Computed values

Ba₆Y₂Ga₄O₁₅ (barium yttrium gallium oxide) in P2/c, no. 13
functional: r²SCAN
shear modulus of elasticity: 51 GPa
tensile modulus: 130 GPa

Pt-Ir-Al compound Pt₃Ir₂Al in Cmmm, no. 65
functional: optB88-vdW
mean atomic volume: 15.1 A^3/atom

ScAgInSn in Pmmm
functional: r²SCAN
number of electrons in occupied 5p states per In atom: 2.3
occupied In 5p band center relative to the Fermi level: -3.47 eV
number of electrons in occupied 5s states per Sn atom: 1.4
occupied Sn 5s band center relative to the Fermi level: -7.65 eV
number of electrons in occupied 5p states per Sn atom: 2.9
occupied Sn 5p band center relative to the Fermi level: -3.20 eV

Fe₂Se₃O₉ in P6₃/m, no. 176
functional: revPBE
mean atomic volume: 16.4 A^3/atom
experiment: volume = 14.04 Å³/atom (293 K, diffraction)

amorphous LaAlO3
functional: r²SCAN+rVV10
remark: a learned potential made the glass
average Born effective charge of Al: 2.67 e
average Born effective charge of La: 3.98 e
average Born effective charge of O: -2.22 e

Ga₃O₇P in R3m, no. 160, 600 K
functional: r²SCAN
lattice thermal conductivity κL in the a direction: 3.1 W m-1 K-1
κL along b: 3.1 W m-1 K-1
lattice part of the thermal conductivity along c: 2.7 W m-1 K-1

CsAgBr₂ (cesium silver bromide) in P4/nmm, no. 129
functional: PBEsol+D3(BJ)
conduction-band effective mass: 0.25 m_0

R-3m Ca2PI(10-14) on Pm-3m SrTiO3(100)
functional: r²SCAN+rVV10
ideal work of separation: 0.962 J/m^2
shortest nearest-neighbour distance across the interface: 2.31 Å
interface dipole potential step ΔV: -0.166 eV

CrGeO₄ in I4₁md, no. 109
functional: r²SCAN
density: 5.58 g/cm^3
energy relative to competing phases: 26 meV per atom
cohesive energy of the solid: 5.10 eV per atom

Cu-Sn compound Cu₃Sn in R3̄m, no. 166
functional: r²SCAN
real part of the dielectric function at 633 nm: -20
Im(ε) at 633 nm: 28

Mn₄FeZnN₂ (manganese iron zinc nitride) in P6̄m2, no. 187
functional: r²SCAN
bare plasma frequency ωpl: 1.89 eV
rms electron group velocity at EF: 1.87 ×10⁵ m/s
ρλ: 29.6 ×10⁻¹⁶ Ω m²
ħω_p,min: 1.43 eV
ωp,max: 2.08 eV
ρ × λ (best axis): 25.2 ×10⁻¹⁶ Ω m²

LaNiRhSi2 in P4/nmm
functional: r²SCAN
compression modulus: 139 GPa

Ta₉VO₂₅ (tantalum vanadium oxide) in I4̄, no. 82, F incorporated on the O sublattice, Wyckoff position 8g (0.18, 0.78, 0.01), chemical potential limit giving the lowest defect formation energy
functional: r²SCAN with HSE06 band edges
remark: further charges may be stable
energy of defect formation with the Fermi level at the gap centre: -0.89 eV

SrMg2ZnSn in I4mm
functional: r²SCAN
principal component of the electric field gradient at the strontium site: 3.11 ×10²¹ V/m²
Sr quadrupolar asymmetry parameter ηQ: 0.00
Sr NQCC (absolute value): 23.0 MHz
highest-frequency Sr NQR line: 3.83 MHz
principal component of the electric field gradient at the magnesium site: 0.52 ×10²¹ V/m²
Mg quadrupolar asymmetry parameter ηQ: 0.95

NaRhPtSi (sodium rhodium platinum silicide) in Cmcm, no. 63
functional: r²SCAN
density: 8.22 g/cm^3
energy relative to competing phases: 47 meV per atom
cohesive energy of the solid: 4.84 eV per atom
electronic density of states at the Fermi level N(EF): 0.18 per eV per atom

Co-Ag-Zn compound CoAgZn₆ in P4/mmm, no. 123
functional: r²SCAN
interband ε2 at 3 eV: 14
interband ε2 at 5 eV: 4.7